{"compound": "Mg₃S₂Se", "space_group": "#71", "method": "r2SCAN0", "computed band gap [eV]": 4.36}
{"compound": "AlSiS", "space_group": "#166", "system": "+0.75% biaxial strain in the (0001) plane", "method": "rev-vdW-DF2", "computed band gap [eV]": 1.09}
{"compound": "SnCuAuAg(010)", "space_group": "#11", "system": "9.0 Å film", "method": "HSE06", "computed band gap [eV]": 0.00}
{"compound": "PaCa₂Cs₃Se₆", "space_group": "#12", "method": "HSE06", "computed band gap [eV]": 3.03}
{"compound": "BaRhP", "space_group": "Cmce", "method": "r2SCAN", "computed band gap [eV]": 0.00}
{"compound": "LaPbKBr₆", "space_group": "#163", "method": "HSE06", "computed band gap [eV]": 5.14}
{"compound": "Ba₅B₃O₉F", "space_group": "#62", "method": "HSE06", "computed band gap [eV]": 5.68, "measured": "optical gap = 5.3 eV (orthorhombic, Sr5(BO3)3F type, single crystal, 300 K, optical absorption)"}
{"compound": "YPd6O8", "space_group": "Fm-3m", "method": "r2SCAN", "computed band gap [eV]": 0.00}